DFT results

barium monoxide in P-43m by a learned potential, on a structure that the potential relaxed and DFT didn't => equilibrium volume V0 from ML force field relaxation only (no DFT relaxation) 29.82 Å³/atom, E_f (MLIP energy and geometry, not DFT-relaxed) -2.543 eV atom⁻¹, ML-potential decomposition energy (negative if stable, structure relaxed by the potential and not by DFT) 330 meV/atom [lab value: BaO (Fm-3m): formation enthalpy -548 kJ/mol (quoted experimental value)]
Mo2CuIn8 in P4/mmm by a learned potential, on a structure that the potential relaxed and DFT didn't => equilibrium volume V0 from ML force field relaxation only (no DFT relaxation) 23.10 Å³/atom, E_f (MLIP energy and geometry, not DFT-relaxed) -0.004 eV atom⁻¹, ML-potential decomposition energy (negative if stable, structure relaxed by the potential and not by DFT) 9 meV/atom